Computed values

Experiment gives In0.5Al0.5P (zincblende random alloy, F-43m) a smallest direct gap of 2.6 eV (film, low-temperature optical absorption). HSE06 predicts that CuPt-ordered InAlP2 (R3m) (at 6 GPa) has a calculated E_g of 1.91 eV.
r2SCAN gives Hg2Zn3S2Te3 (R3m) a calculated E_g of 0.00 eV.
HSE06 gives Ba2Zn2SnAs4 (C2/m) a calculated E_g of 0.00 eV.
r2SCAN gives trigonal BPdZr (P321) a calculated E_g of 0.00 eV.
Experiment gives bulk CuP2 (P21/c) a band gap of 1.55 eV (optical absorption edge at room temperature). PBEsol predicts that the (001) face of monoclinic CuP2 (P21/c) (slab thickness = 3.4 Å) has a calculated E_g of 0.00 eV.
r2SCAN gives tetragonal Al2GaPd6 (P42/mnm) a calculated E_g of 0.00 eV.
HSE06 predicts that monoclinic Br6CdTlV (C2) has a calculated E_g of 2.11 eV.
Measurements on AuCdCsS2 (phase not stated) find a band gap of 3.0 eV. optB86b-vdW gives orthorhombic AuCdCsS2 (Cmme) a calculated E_g of 2.12 eV.
HSE06+D3 gives C10H10Cl2CdN6O2 (P-1) (+2.4% biaxial strain in the (001) plane, other dimensions held) a calculated E_g of 3.91 eV.
HSE06 predicts that monoclinic Ag2Ba2HfSe5 (C2/m) has a calculated E_g of 0.90 eV.
HSE06 gives the (110) face of tetragonal CuMo (P4/mmm) (slab thickness = 3.6 Å) a calculated E_g of 0.00 eV.
SCAN0 gives rhombohedral ILiMgSe (R3m) a calculated E_g of 5.08 eV.
r2SCAN predicts that ε-ZrH2 (I4/mmm) has a calculated E_g of 0.00 eV.
HSE06 predicts that monoclinic BiLi5O8Si2 (C2) has a calculated E_g of 3.84 eV.
HSE06 gives monoclinic Cu2K2PuTe4 (C2/m) a calculated E_g of 0.00 eV.
r2SCAN+rVV10 predicts that monoclinic Br4F2OsTl2 (C2/m) has a calculated E_g of 1.01 eV.
PBEsol predicts that rhombohedral HgPb2SnTe4 (R-3m) has a calculated E_g of 0.00 eV.
PBEsol+DMFT predicts that trigonal CuS2Zn (P3m1) has a calculated E_g of 0.00 eV.
In the lab, TlSbS2 (P-1) shows a band gap of 1.56 eV (300 K, indirect, reflectivity). r2SCAN-L predicts that weissbergite (TlSbS2) (P-1) has a calculated E_g of 1.66 eV.
LDA predicts that a slab cut parallel to the (0001) plane of MoRu2 (film thickness ~13 Å) has a calculated E_g of 0.00 eV.
Experimentally, Br2Mg (P-3m1) has a band gap of 8.2 eV. r2SCANh gives hexagonal Br2Mg (P63mc) a calculated E_g of 5.86 eV.
r2SCAN+rVV10 predicts that rhombohedral GeP3 (R-3m) has a calculated E_g of 0.00 eV.
r2SCAN predicts that AgZr(BO3)2 (C2/c) has a calculated E_g of 0.55 eV.
HSE06 gives monoclinic KTe4Tl2U (P2/m) a calculated E_g of 0.00 eV.
r2SCAN predicts that orthorhombic Cu2GeSSe2 (Cmc21) has a calculated E_g of 0.30 eV.
HSE06 predicts that CaY2Au2AgIn3 (Imm2) has a calculated E_g of 0.00 eV.
HSE06 predicts that trigonal AsPZn (P3m1) (using the ZnSbP cell parameters) has a calculated E_g of 0.00 eV.
DD-RSH-CAM+SOC gives orthorhombic Ca2SSe2Sr (Immm) ((001) in-plane biaxial strain of -2.4%) a calculated E_g of 3.37 eV.
HSE06 predicts that rhombohedral BiFeO3 (R3c) (uniaxial strain ∥ [0001]: -1%) has a calculated E_g of 3.47 eV.
HSE06 gives a random alloy of Sr0.967Ag0.033O (Fm-3m) a calculated E_g of 1.07 eV.
r2SCAN gives cubic BiRu6Y12 (Im-3) a calculated E_g of 0.00 eV.
PBE0 predicts that rhombohedral C4Cs3F4O12Pb5PoRb (R3m) has a calculated E_g of 3.04 eV.